GaAlS2Se (space group Cm) (+0.5% (100) biaxial strain) was studied in DFT (PBEsol), where its strain energy per atom equals 0.229 meV per atom and its average of the two in-plane principal stresses (tension taken as positive) equals 0.432 GPa.

TiW2O7 (space group P-1) was studied in HSE06+D3, where its calculated band gap equals 0.14 eV.

the a-HfO2/Zn3Au interface was studied in r2SCAN with HSE06 band edges (remark: a learned potential made the glass; doubtful), where its hole Schottky barrier equals 3.85 eV.

Within r2SCAN meta-GGA, irarsite (IrAsS) (space group P2_13) is found to have a n(S 3p) per atom summed over filled states of 4.4 and an occupied S 3p band center relative to the valence band maximum of -4.26 eV.

Within DFT (PBEsol), ordered AlP0.8Sb0.2 (space group I-4) (-4.5% (001) biaxial strain) is found to have a minimum optical phonon frequency ω_min at the Γ point (imaginary modes negative) of 106.8 1/cm, a mean phonon thermal conductivity κ_ph at a temperature of 300 K of 20.18 W m-1 K-1, a lattice thermal conductivity κ_⊥ (normal to c) at 300 K of 19.87 W m-1 K-1, a phonon thermal conductivity along the c-axis at 300 K of 20.80 W m-1 K-1 and a mean κ_lat of the monoisotopic crystal at T = 300 K of 20.35 W m-1 K-1.

Within DFT (PBEsol), Pt3Ag2 (space group C2/m) is found to have a lattice parameter a of 4.785 Å, a unit-cell edge length b of 2.762 Å, a c-axis length of 11.82 Å, a mass per unit volume of 17.19 g/cc, a mean NN distance of 2.762 Å and a mean nearest-neighbour (NN) distance of silver for a coordination number of 12 of 2.800 Å.

Measurements on ZnO (P63mc) find a longitudinal speed of sound of 6.33 km/s, a transverse speed of sound of 2.84 km/s (Voigt-Reuss-Hill average of measured elastic constants) and a Debye temperature of 416 K. Within r2SCAN meta-GGA, zinc monoxide (ZnO) (space group R3m) is found to have a Pugh's ductility index (B/G) of 3.61, a longitudinal wave speed c_L of 5.99 km s⁻¹, a transverse acoustic velocity of 2.70 km s⁻¹, a mean acoustic wave velocity of 3.04 km s⁻¹, a Debye temperature of 397 K and a minimum lattice thermal conductivity κ_min of 1.2 W m-1 K-1.

Within r2SCAN+rVV10, BiSn3Te6 (space group P2_1/m) is found to have a n(Bi 6s) per atom summed over filled states of 2.0, a DOS-weighted average of E − E_F over occupied Bi 6s states of -10.97 eV, a n(Bi 6p) per atom summed over filled states of 2.6, a n(Sn 5s) per atom summed over filled states of 1.7, a DOS-weighted average of E − E_F over occupied Sn 5s states of -6.85 eV and a n(Sn 5p) per atom summed over filled states of 2.1.

Sb(0001) on a BaO-terminated BaTiO3(001) substrate was studied in r2SCAN+rVV10 with HSE06 band edges, where its electron Schottky barrier equals 2.40 eV.

Within r2SCAN+rVV10, the (3-1-21) surface of (Se6)(Te3Se3) (space group R3) is found to have a γ_surf of 0.26 J m⁻².

Within AM05, SrNiH6 (space group R-3m) is found to have a volume of 9.1 Å3/atom.

Y2IrSe (space group R-3m) was studied in r2SCAN meta-GGA, where its minimum Y–Ir interatomic distance equals 2.79 Å and its minimum Y–Se interatomic distance equals 3.00 Å.

ZrSeS on MoTeS was studied in r2SCAN+rVV10, where its interface binding energy equals 15.5 meV/Å², its van der Waals gap equals 3.30 Å and its interfacial dipole step ΔV equals 0.00116 eV.

Within r2SCAN meta-GGA, LaCuSnSeS2 (space group Cmcm) is found to have a n(La 5d) per atom summed over filled states of 1.8, a n(La 4f) per atom summed over filled states of 0.2, an occupied La 4f band center relative to the valence band maximum of -1.58 eV, a n(Cu 3d) per atom summed over filled states of 9.7, an occupied Cu 3d band center relative to the valence band maximum of -1.98 eV and a n(Sn 5s) per atom summed over filled states of 1.9.

Within r2SCAN meta-GGA, BiSbSe3 (space group Pm) is found to have a mass per unit volume of 6.107 g/cc and a mean NN distance of 2.793 Å.

Pd6NiIn5(001) (space group Immm) (19.4 Å thick film) was studied in HSE06 hybrid DFT, where its calculated band gap equals 0.00 eV.

CoTa4Te4 (space group Pbam) was studied in r2SCAN+rVV10, where its density of states at the Fermi energy equals 0.39 per eV per atom.

Mg2RhAg (space group P4/mmm) was studied in r2SCAN meta-GGA, where its small-sphere absorption in water over the 400–700 nm range equals 25 μm²/μm³ and its small-sphere absorption in water over the 700–1350 nm range equals 4.1 μm²/μm³.

Within linear response in r2SCAN, CuNb2BSe2 (space group P3m1) (spin-orbit: if heavy) is found to have a λ_ep of 0.22.

In the lab, SrCd (Pm-3m) shows a volume of 32.07 Å³/atom (diffraction). SrCd (space group Pm-3m) was studied in DFT-LDA, where its volume equals 29.7 Å3/atom.

Ag2HgSiSe3Te (space group Cm) (+0.75% biaxial strain in the (001) plane) was studied in r2SCAN meta-GGA, where its lattice parameter a equals 8.597 Å, its unit-cell edge length b equals 8.437 Å, its c-axis length equals 7.327 Å, its mass per unit volume equals 6.160 g/cc, its mean NN distance equals 2.465 Å and its shortest Se–neighbor distance in the first coordination shell equals 2.288 Å.

Within r2SCAN meta-GGA, ordered Zr1.5Ti0.5In (space group Cmmm) is found to have a ΔH_f of -0.28 eV/atom.

Mn5As (space group Cmmm) was studied in r2SCAN meta-GGA, where its net spin moment equals 0.50 μ_B/atom.

NiPt3 (space group P-6m2) was studied in r2SCAN meta-GGA, where its volume equals 14.5 Å3/atom.